Calculated properties

[the learned potential PET-MAD, at its own relaxed structure and not DFT's] SrSb (space group C2/m): MLIP-relaxed volume = 35.04 Å3/atom, MLFF-predicted E_form after MLFF relaxation = -1.100 eV/atom, machine-learned force field energy above the hull of competing phases at MLFF-optimised geometries = 60 meV per atom
[the learned potential PET-MAD, at its own relaxed structure and not DFT's] bismuth(III) sulfide (space group P2₁): MLIP-relaxed volume = 29.22 Å3/atom, MLFF-predicted E_form after MLFF relaxation = -0.316 eV/atom, machine-learned force field energy above the hull of competing phases at MLFF-optimised geometries = 114 meV per atom; vs experiment: Bi2S3 (Pnma): volume = 25.36 Å³/atom (diffraction); Bi2S3 (bismuthinite, Pnma): formation enthalpy = -143.1 kJ/mol